{"compound": "Mg2Ir5GaB2", "space_group": "P4/mbm", "method": "DFT-r2SCAN", "bulk modulus B_0 [GPa]": 237}
{"compound": "VNi4Pd2", "space_group": "P1", "method": "DFT-r2SCAN", "density of states at the Fermi energy [per eV per atom]": 1.01}
{"compound": "yttrium ultraphosphate (YP5O14)", "space_group": "C2/c, no. 15", "method": "DFT-r2SCAN", "Bader partial charge averaged over Y sites [e]": 2.44, "Bader partial charge averaged over P sites [e]": 3.88, "Bader partial charge averaged over O sites [e]": -1.56}
{"compound": "strontium indium oxide (SrIn2O4)", "space_group": "Fd-3m, no. 227", "experiment": "SrIn2O4 (tunnel structure, Pnma): band gap 3.6 eV", "method": "DFT-HSE06", "calculated energy band gap [eV]": 3.4}
{"compound": "C14H8AgN3O3", "space_group": "P-1, no. 2", "method": "r2SCAN+rVV10", "closest C–H contact distance [angstrom]": 1.08, "nearest-neighbour spacing d(C–C) [angstrom]": 1.22, "closest O–N contact distance [angstrom]": 1.24, "closest C–N contact distance [angstrom]": 1.33, "closest Ag–N contact distance [angstrom]": 2.18}
{"compound": "HfY4N5(101) surface", "space_group": "I4, no. 79", "system": "terminated by half a plane of N over Y and N", "method": "DFT-r2SCAN", "work function φ [eV]": 2.7}
{"compound": "TiSr2O3F2", "space_group": "P4/nmm, no. 129", "system": "O-site vacancy (V_O), Wyckoff position 4f (0.75, 0.25, 0.29)", "method": "DD-RSH-CAM", "remark": "further charges may be stable", "charge-state transition level (+1/+2) referenced to the VBM [eV]": 3.86, "charge-state transition level (+1/+2) under the CBM [eV]": 2.29, "charge-state transition level (0/+1) referenced to the VBM [eV]": 4.60, "charge-state transition level (0/+1) under the CBM [eV]": 1.55}
{"compound": "Zn2Ag4Sr3", "space_group": "C2/m, no. 12", "method": "DFT-r2SCAN", "closest Ag–Zn contact distance [angstrom]": 2.62, "closest Sr–Ag contact distance [angstrom]": 3.37}
{"compound": "Ga2NiY", "space_group": "Cmcm, no. 63", "method": "DFT-r2SCAN", "Drude plasma frequency [eV]": 4.01, "rms electron group velocity at E_F [×10⁵ m/s]": 5.52, "electrical resistivity times electron MFP [×10⁻¹⁶ Ω m²]": 17.7, "lowest Drude plasma frequency [eV]": 3.15, "highest plasma frequency ω_p in any direction [eV]": 4.90, "product of bulk resistivity and mean free path (ρ_0λ) along the optimal axis [×10⁻¹⁶ Ω m²]": 11.8}
{"compound": "Ruddlesden-Popper dibarium stannate", "space_group": "I4/mmm, no. 139", "system": "substitutional N impurity at the O site (N_O), 4c lattice site at (0, 0.5, 0) in reduced coordinates", "method": "r2SCAN with HSE06 band edges", "charge-state transition level (0/+1) referenced to the VBM [eV]": 1.08, "charge-state transition level (0/+1) under the CBM [eV]": 3.29, "charge-state transition level (-1/0) referenced to the VBM [eV]": 2.30, "charge-state transition level (-1/0) under the CBM [eV]": 2.07}
{"compound": "33R-carborundum", "system": "under biaxial strain of -0.5% in the (11-20) plane", "experiment": "unstrained SiC (P3m1): volume 10.35 Å³/atom (diffraction)", "method": "PET-OMat-S (machine-learned potential)", "cell volume per atom [Å³/atom]": 10}
{"compound": "RhCu2Al", "space_group": "F-43m", "method": "rSCAN", "remark": "doubtful: it includes the strain energy of another functional's geometry", "formation enthalpy [eV/atom]": -0.4}
{"compound": "TiZn2Si", "space_group": "P4/mmm", "system": "+2% biaxial strain in the (001) plane, other dimensions held", "method": "MACE-MPA-0 (machine-learned potential)", "remark": "without LO-TO splitting", "highest phonon wavenumber at q = 0 (without LO–TO splitting) [cm^-1]": 260}
{"compound": "SnAlTi2", "space_group": "I-4m2, no. 119", "method": "DFT-r2SCAN", "cell volume per atom [Å³/atom]": 18}
{"compound": "CuMoTiHf", "space_group": "F-43m, no. 216", "method": "PET-OMat-S (machine-learned potential)", "cell volume per atom [Å³/atom]": 16}
{"compound": "Ag4GeP10", "space_group": "R3m", "system": "at 600 K", "method": "DFT-r2SCAN", "frequency at which the normalised accumulated lattice thermal conductivity for 100 nm crystallites reaches 50% [cm^-1]": 38, "frequency at which the normalised accumulated lattice thermal conductivity for 100 nm crystallites reaches 90% [cm^-1]": 140}
{"compound": "MnCoZnF6", "space_group": "P-31c, no. 163", "method": "r2SCAN+U", "number of 2p electrons per fluorine atom in filled states": 5.8, "centre of gravity of the occupied F 2p states with respect to the top of the valence band [eV]": -4.46}
{"compound": "SrHfO3", "space_group": "Cmcm", "system": "+1% biaxial strain in the (001) plane", "method": "PET-MAD-S 1.6+D3(BJ) (machine-learned potential)", "strain energy per atom [meV per atom]": 2.619, "average in-plane normal stress (+ tensile, − compressive) [GPa]": 3.105}
{"compound": "Si2N2O", "space_group": "Cmc21", "system": "F on O's site next to a vacancy of N", "method": "DFT-HSE06", "remark": "F_O–v_N can rearrange into a lower defect; v_N(+3) can rearrange into a lower defect; v_N can rearrange into a lower defect", "pair binding energy for Fermi level at the valence band maximum (> 0 is attractive) [eV]": -1.33}
{"compound": "CaTa2O11P2", "space_group": "C2/c, no. 15", "system": "hole transport", "method": "r2SCAN + spin-orbit coupling", "S (600 K, doping 1e+18 cm⁻³) [uV/K]": 744, "S (600 K, doping 1e+19 cm⁻³) [uV/K]": 546, "S (600 K, doping 1e+20 cm⁻³) [uV/K]": 349, "S (600 K, doping 1e+21 cm⁻³) [uV/K]": 163}
{"compound": "amorphous W50B27Ta15Si8", "method": "DFT-r2SCAN", "remark": "a learned potential made the glass", "harmonic heat capacity at 100 K [J/(g K)]": 0.101, "harmonic heat capacity at 150 K [J/(g K)]": 0.129, "harmonic heat capacity at 200 K [J/(g K)]": 0.147, "harmonic heat capacity at 250 K [J/(g K)]": 0.160, "harmonic heat capacity at 300 K [J/(g K)]": 0.169, "harmonic heat capacity at 400 K [J/(g K)]": 0.181}
{"compound": "Zn2PtRh", "space_group": "P4/mmm, no. 123", "method": "DFT-r2SCAN", "formation enthalpy [eV/atom]": -0.6}
{"compound": "Co2UB2(114) surface", "space_group": "I4/mmm, no. 139", "system": "treated as non-magnetic", "method": "DFT-PBEsol", "γ_surf [J m⁻²]": 2.6}
{"compound": "Zn2GeSiN4", "space_group": "P21, no. 4", "method": "DFT-r2SCAN", "C46 [GPa]": -1.1}